First-principles data

crystal & space group & case & functional & remark & result & lab value \\
\hline
monoclinic LaIn$_2$SnTe$_4$ & P2/m, No. 10 & - & r2SCAN+rVV10 & - & E$_F$-referenced center of mass of the occupied Te 5p partial DOS -2.63 eV & - \\
cubic ZnSe(110)/cubic PbSe(100) heterojunction & - & - & r2SCAN+rVV10 with HSE06 band edges & - & E$_v$(ZnSe) - E$_v$(PbSe) -1.06 eV & - \\
P-Cu$_2$MoS$_4$ & - & at 300 K & r2SCAN+rVV10 & - & 50% quantile of the κ$_L$-weighted phonon frequency distribution for a 100 nm grain size 62 cm^-1; 90% quantile of the κ$_L$-weighted phonon frequency distribution for a 100 nm grain size 136 cm^-1 & - \\
monoclinic PaNp$_2$S$_3$ & C2/m, No. 12 & - & DFT (r2SCAN) & - & calculated E$_g$^SOC 0.00 eV & - \\
orthorhombic Pd$_8$AuSn$_2$ & Immm, No. 71 & - & DFT (r2SCAN) & - & lattice parameter a 4.167 angstrom; unit-cell edge length b 7.259 angstrom; c-axis length 12.06 angstrom & - \\
Ru2Si & P-62m & on the lattice of Pd2Si & DFT (r2SCAN) & - & net magnetic moment μ 0.3 μB/atom & - \\
C19H20INO3 & P1 & - & r2SCAN+rVV10 & - & incompressibility 13 GPa & - \\
w-AlN & - & Mo substituting for Al (MoAl), in the growth that favours it most & r2SCAN with HSE06 band edges & - & E$_{form}$ (E$_F$ at midgap) 2.50 eV & - \\
orthorhombic Sb & Cmce, No. 64 & - & r2SCAN+rVV10 & - & average imaginary part of the interband relative permittivity (800–2500 nm) 13 & - \\
triclinic CaLaFe$_2$Ge$_4$ & P1, No. 1 & - & DFT (r2SCAN) & - & average atomic basin volume of calcium from Bader analysis 14.3 Å^3; average atomic basin volume of lanthanum from Bader analysis 22.3 Å^3; average atomic basin volume of iron from Bader analysis 14.5 Å^3; average atomic basin volume of germanium from Bader analysis 23.2 Å^3 & - \\
Sr4Sc2C & I41/amd & - & DFT (r2SCAN) & - & volume 37 Å3/atom & - \\
tetragonal MnS$_2$ & I-42d, No. 122 & double counting: fixed, bands: r2scan, kelvin: 600 & r2SCAN+DMFT at 600 K with a fixed double counting, paramagnetic & - & DMFT gap in the paramagnetic phase 0.0 eV; long-time μ$_{loc}$ (DMFT) 1.61 μ_B; DMFT local moment μ$_{loc}$ (instantaneous) 2.5 μ_B & MnS2 (Pa-3): band gap = 2.0 eV (approximate value quoted from Zhou et al.) \\
Co$_{82}$Nb$_{11}$Y$_7$ metallic glass & - & - & DFT (r2SCAN) & a learned potential made the glass & density 8.367 g/cm^3; ΔE$_{form}$ 0.066 eV per atom & - \\
monoclinic ErBiO$_4$ & C2/c, No. 15 & - & r2SCAN shifted to the HSE06 gap & - & n$_b$(589 nm) 2.37; n(589 nm) nearly ⊥ bc 2.41; 589 nm refractive index for polarization 6° off the c-axis 2.50 & - \\
tetragonal Bi$_2$ScO$_4$Cl & P4/mmm, No. 123 & - & DFT (r2SCAN) & - & shortest Bi–O distance 2.20 angstrom; shortest Sc–O distance 2.27 angstrom; shortest Bi–Cl distance 3.35 angstrom & - \\
rhombohedral SrCuF$_6$ & R-3m, No. 166 & (11-20) surface plane, terminated by 2 F, with SrCuF$_2$ beneath & DFT (r2SCAN) & The work function lies outside the usual range, so it may be wrong & sphere-integrated magnetic moment of the topmost copper atoms 0.45 μ_B & - \\
monoclinic AgP$_2$ & C2/m, No. 12 & - & DFT (r2SCAN) & - & resistivity–mean free path product along the worst axis 228 ×10⁻¹⁶ Ω m² & - \\
cubic PtCuAgIn & F-43m, No. 216 & - & DFT (r2SCAN) & - & Pt 5d contribution to N(E$_F$) in states per eV per Pt atom 0.28; Cu 3d contribution to N(E$_F$) in states per eV per Cu atom 0.11; Ag 4d contribution to N(E$_F$) in states per eV per Ag atom 0.054; In 5s contribution to N(E$_F$) in states per eV per In atom 0.083; In 5p contribution to N(E$_F$) in states per eV per In atom 0.43 & - \\
tetragonal Rh$_2$TaSn & I4/mmm, No. 139 & - & DFT (r2SCAN) & - & shortest Rh–Sn distance 2.80 angstrom; shortest Rh–Ta distance 2.80 angstrom & - \\
rhombohedral ZnGa$_{12}$Al$_7$ & R-3, No. 148 & - & DFT (r2SCAN) & - & 3p orbital population per Al atom (occupied states) 2.0; E$_F$-referenced center of mass of the occupied Al 3p partial DOS -4.74 eV & - \\
cubic EuB$_6$ & Pm-3m, No. 221 & - & DFT (r2SCAN) & - & unscreened free-carrier plasma energy ħω_p 1.83 eV; ħω of the lowest plasmon 17.92 eV; solar absorptance of an opaque sample 70 %; visible light transmission (VLT) through a 10 nm film 70 %; average imaginary part of the interband relative permittivity (800–2500 nm) 12 & plasma energy = 0.606 eV (single crystal, 6 K, optical reflectivity) \\
orthorhombic Ga$_2$Al$_4$O$_8$(O$_2$) & Pnnm, No. 58 & mobile electrons & r2SCAN + SOC & - & (PF/τ)_max (600 K) 11 ×10¹⁰ W/(m K² s); (PF/τ)_max (900 K) 11 ×10¹⁰ W/(m K² s) & - \\
tetragonal La$_5$Mg$_4$Ga$_4$ & I4/m, No. 87 & - & DFT (r2SCAN) & - & avg. Bader charge (La) 1.04 e; avg. Bader charge (Mg) 1.17 e; avg. Bader charge (Ga) -2.47 e & - \\
monoclinic Na$_4$LiBiO$_5$ & C2/m, No. 12 & - & DFT (r2SCAN) & - & shortest Li–O distance 2.02 angstrom; shortest Bi–O distance 2.08 angstrom; shortest Na–O distance 2.29 angstrom & - \\
monoclinic Tl$_2$PbIn$_2$I$_6$ & C2/m, No. 12 & - & r2SCAN+rVV10 & - & volume 43 Å3/atom & - \\
Y2Al3Ge & Pmm2 & - & DFT (r2SCAN) & - & Y 4d contribution to N(E$_F$) in states per eV per Y atom 0.62; Al 3p contribution to N(E$_F$) in states per eV per Al atom 0.21; Ge 4s contribution to N(E$_F$) in states per eV per Ge atom 0.012; Ge 4p contribution to N(E$_F$) in states per eV per Ge atom 0.11 & - \\
CaPtCuSi2 & I-4m2 & (001) surface, ending in half a plane of Ca over Si & DFT (r2SCAN) & - & work function φ 2.6 eV & - \\
Ba2Cu(PO4)2 & C2/m & - & DFT (r2SCAN) & - & second-order elastic constant C$_{44}$ 14.1 GPa; second-order elastic constant C$_{55}$ 27.3 GPa; second-order elastic constant C$_{66}$ 20.8 GPa; second-order elastic constant C$_{15}$ 1.3 GPa; second-order elastic constant C$_{25}$ 5.4 GPa; second-order elastic constant C$_{35}$ -4.6 GPa & - \\
Tb6RhBr10 & P-1 & - & r2SCAN+rVV10 & - & effective density of states for holes at room temperature 4.7e+19 cm^-3; separation of the two highest valence bands in the VBM spin channel 0.21 eV; energy spacing ΔE between the α- and β-spin valence-band tops 0.06 eV & - \\
orthorhombic ZrVP & Pnma, No. 62 & - & DFT (r2SCAN) & - & density of states at the Fermi level 0.44 per eV per atom & - \\
Li2Ti3VN6 & Pm & double counting: following, bands: pbesol, kelvin: 600 & PBEsol+DMFT at 600 K, paramagnetic & - & DMFT gap in the paramagnetic phase 0.0 eV; m*/m$_{band}$ (DMFT) 1.23; Sommerfeld coefficient γ per formula unit from DMFT 3.4 mJ/(mol K²); largest screened local moment along one axis from paramagnetic DMFT 0.19 μ_B; largest DMFT instantaneous local moment m$_{inst}$ along the spin quantisation axis 1.62 μ_B & - \\
Y₂CoRhB₂N₂ & P4̄m2, tetragonal & - & DFT (r2SCAN) & - & 2p orbital population per B atom (occupied states) 2.2; E$_F$-referenced center of mass of the occupied B 2p partial DOS -4.48 eV; 2p orbital population per N atom (occupied states) 4.1; E$_F$-referenced center of mass of the occupied N 2p partial DOS -4.52 eV & - \\